DFT results

wurtzite boron phosphide (under uniaxial strain of +1% in the [0001] direction) was studied in DFT (PBEsol), where its bulk modulus equals 164 GPa. In the lab, unstrained BP (zinc blende, F-43m) shows a bulk modulus of 173 GPa (elastic measurements).
ScNiIn$_2$ [Cmcm] (nonmagnetic calculation) was studied in r2SCAN meta-GGA, where its bulk modulus equals 98 GPa.
Within DFT (PBEsol), ordered AlAs$_{0.5}$Sb$_{0.5}$ [P$\bar{4}$m2] is found to have a bulk modulus of 62 GPa.
InB$_3$P$_4$ [P$\bar{4}$m2] was studied in PET-OMat-S (machine-learned potential), where its bulk modulus equals 116 GPa.
Li$_2$TlBO$_4$ [I$\bar{4}$2m] was studied in r2SCAN meta-GGA, where its bulk modulus equals 107 GPa.
Within DFT (PBEsol), ordered Mg$_{0.5}$Zn$_{0.5}$S$_{0.5}$Se$_{0.5}$ [P3m1] ((0001) plane strained biaxially by -1%) is found to have a bulk modulus of 63 GPa.
EuRu4B4 [P42/nmc] was studied in DFT (PBE), where its bulk modulus equals 231 GPa.
HfSiC$_2$ [P3m1] was studied in DFT (PBEsol), where its bulk modulus equals 170 GPa.
Ga3N2As [I-4m2] was studied in DFT (PBEsol), where its bulk modulus equals 127 GPa.
CoSn(BO3)2 [R-3] was studied in r²SCAN+rVV10, where its bulk modulus equals 177 GPa.
Within DFT (PBE), Cr8NiZn [P4mm] is found to have a bulk modulus of 160 GPa.
Within MACE-MPA-0 (machine-learned potential), ordered NiGe$_{0.5}$Si$_{0.5}$ [Pmm2] (remark: doubtful) is found to have a bulk modulus of 157 GPa.